{"compound": "trigonal NiPdBi2", "space_group": "P-3m1, #164", "method": "r2SCAN", "shear modulus G [GPa]": 31.4, "modulus of elasticity [GPa]": 85.2, "Poisson's coefficient ν": 0.36, "mass density [g/cm3]": 11.6, "bulk modulus (K) [GPa]": 100, "A^U": 0.71}
{"compound": "orthorhombic Ba2ZnP2", "space_group": "Ibam, #72", "method": "r²SCAN+rVV10", "shear modulus G [GPa]": 23, "modulus of elasticity [GPa]": 59}
{"compound": "orthorhombic Pr3Tl5", "space_group": "Cmcm, #63", "method": "r2SCAN", "shear modulus G [GPa]": 24.0, "modulus of elasticity [GPa]": 63.1, "Poisson's coefficient ν": 0.31, "mass density [g/cm3]": 10.3, "bulk modulus (K) [GPa]": 56.5, "A^U": 0.09}
{"compound": "tetragonal Zr4CuP", "space_group": "P4/mcc, #124", "method": "r2SCAN", "shear modulus G [GPa]": 50.4, "modulus of elasticity [GPa]": 133, "Poisson's coefficient ν": 0.32, "mass density [g/cm3]": 6.75, "bulk modulus (K) [GPa]": 127, "A^U": 0.38}
{"compound": "cubic Au2Si", "space_group": "Fm-3m, #225", "method": "r2SCAN", "shear modulus G [GPa]": 31.8, "modulus of elasticity [GPa]": 88.4, "Poisson's coefficient ν": 0.39, "mass density [g/cm3]": 13.1, "bulk modulus (K) [GPa]": 132, "A^U": 0.00}
{"compound": "monoclinic ordered Zr0.5Ti0.5O2", "space_group": "C2/m, #12", "method": "r2SCAN", "shear modulus G [GPa]": 49.8, "modulus of elasticity [GPa]": 136, "Poisson's coefficient ν": 0.37, "mass density [g/cm3]": 4.22, "bulk modulus (K) [GPa]": 174, "A^U": 1.2, "lab value": "Zr0.5Ti0.5O2 (alloy, Pbcn): Young's modulus 161 GPa (impulse excitation on ceramics of several porosities); Zr0.5Ti0.5O2 (columbite-type (alpha-PbO2), disordered cations, Pbcn): bulk modulus 144 GPa (ceramic, 300 K, high-pressure x-ray diffraction); Zr0.5Ti0.5O2 (orthorhombic, Pbcn): density 5.15 g/cm³ (theoretical density from unit cell)"}
{"compound": "YMg8Zn4", "space_group": "I4/mmm", "method": "r2SCAN", "shear modulus G [GPa]": 41.4, "modulus of elasticity [GPa]": 98.7, "Poisson's coefficient ν": 0.19, "mass density [g/cm3]": 3.53, "bulk modulus (K) [GPa]": 53.7, "A^U": 0.07}
{"compound": "tetragonal ScAu8Zn4", "space_group": "I4/mmm, #139", "method": "r2SCAN", "shear modulus G [GPa]": 26.5, "modulus of elasticity [GPa]": 73.2, "Poisson's coefficient ν": 0.38, "mass density [g/cm3]": 14, "bulk modulus (K) [GPa]": 102, "A^U": 0.25}
{"compound": "triclinic C14H16N2O8Zn", "space_group": "P-1, #2", "method": "r²SCAN+rVV10", "shear modulus G [GPa]": 13.6, "modulus of elasticity [GPa]": 35.4, "Poisson's coefficient ν": 0.30, "mass density [g/cm3]": 1.92, "bulk modulus (K) [GPa]": 17.8, "A^U": 8.1}
{"compound": "monoclinic Ba2Ag2TeSe2", "space_group": "C2/m, #12", "method": "r²SCAN+rVV10", "shear modulus G [GPa]": 16.6, "modulus of elasticity [GPa]": 43.6, "Poisson's coefficient ν": 0.32, "mass density [g/cm3]": 5.81, "bulk modulus (K) [GPa]": 39.5, "A^U": 1.1}
{"compound": "orthorhombic Ca2Si", "space_group": "Pnma", "method": "r2SCAN", "shear modulus G [GPa]": 24, "modulus of elasticity [GPa]": 60}
{"compound": "rhombohedral LaPdAuIn", "space_group": "R3m, #160", "method": "r2SCAN", "shear modulus G [GPa]": 25.7, "modulus of elasticity [GPa]": 69.5, "Poisson's coefficient ν": 0.35, "mass density [g/cm3]": 9.98, "bulk modulus (K) [GPa]": 76.2, "A^U": 0.25}
{"compound": "orthorhombic BaRuN3", "space_group": "Cmcm, #63", "method": "r2SCAN", "shear modulus G [GPa]": 35.8, "modulus of elasticity [GPa]": 94.9, "Poisson's coefficient ν": 0.33, "mass density [g/cm3]": 5.82, "bulk modulus (K) [GPa]": 90.6, "A^U": 0.71}
{"compound": "tetragonal La2RuAuC", "space_group": "P4/mmm, #123", "method": "r2SCAN", "shear modulus G [GPa]": 37.9, "modulus of elasticity [GPa]": 101, "Poisson's coefficient ν": 0.34, "mass density [g/cm3]": 8.80, "bulk modulus (K) [GPa]": 98.6, "A^U": 4.1}
{"compound": "hexagonal CsMo3Se3", "space_group": "P6_3/m, #176", "method": "r²SCAN+rVV10", "shear modulus G [GPa]": 20, "modulus of elasticity [GPa]": 51}
{"compound": "tetragonal Ti5Si2Sb", "space_group": "I4/mcm, #140", "method": "r2SCAN", "shear modulus G [GPa]": 88.1, "modulus of elasticity [GPa]": 218, "Poisson's coefficient ν": 0.24, "mass density [g/cm3]": 5.26, "bulk modulus (K) [GPa]": 137, "A^U": 0.15}
{"compound": "triclinic C20H36N4O10", "space_group": "P-1, #2", "method": "r²SCAN+rVV10", "shear modulus G [GPa]": 8.7, "modulus of elasticity [GPa]": 22.8, "Poisson's coefficient ν": 0.31, "mass density [g/cm3]": 1.42, "bulk modulus (K) [GPa]": 14.1, "A^U": 11}
{"compound": "monoclinic CsLiCeS3", "space_group": "P2_1/m, #11", "method": "r²SCAN+rVV10", "shear modulus G [GPa]": 16.4, "modulus of elasticity [GPa]": 41.3, "Poisson's coefficient ν": 0.26, "mass density [g/cm3]": 3.65, "bulk modulus (K) [GPa]": 27.1, "A^U": 1.0}
{"compound": "orthorhombic ScNbSi", "space_group": "Pnma, #62", "method": "r2SCAN", "shear modulus G [GPa]": 61, "modulus of elasticity [GPa]": 157}
{"compound": "tetragonal titanium monotelluride", "space_group": "P4/nmm, #129", "method": "r²SCAN+rVV10", "shear modulus G [GPa]": 36.2, "modulus of elasticity [GPa]": 87.4, "Poisson's coefficient ν": 0.21, "mass density [g/cm3]": 6.44, "bulk modulus (K) [GPa]": 40.1, "A^U": 2.6}
{"compound": "orthorhombic Ca2NiPtP2", "space_group": "Pmc2_1, #26", "method": "r2SCAN", "shear modulus G [GPa]": 53.1, "modulus of elasticity [GPa]": 135, "Poisson's coefficient ν": 0.27, "mass density [g/cm3]": 5.87, "bulk modulus (K) [GPa]": 96.0, "A^U": 0.96}
{"compound": "monoclinic Sr4Zr2TiO8Se2", "space_group": "Pc, #7", "method": "r2SCAN", "shear modulus G [GPa]": 59, "modulus of elasticity [GPa]": 144}
{"compound": "AuSn3Sb2", "space_group": "Immm", "method": "r²SCAN+rVV10", "shear modulus G [GPa]": 23.8, "modulus of elasticity [GPa]": 63.5, "Poisson's coefficient ν": 0.33, "mass density [g/cm3]": 8.59, "bulk modulus (K) [GPa]": 62.7, "A^U": 2.2}
{"compound": "monoclinic praseodymium trihydride", "space_group": "C2/m, #12", "method": "PBEsol", "shear modulus G [GPa]": 49, "modulus of elasticity [GPa]": 125}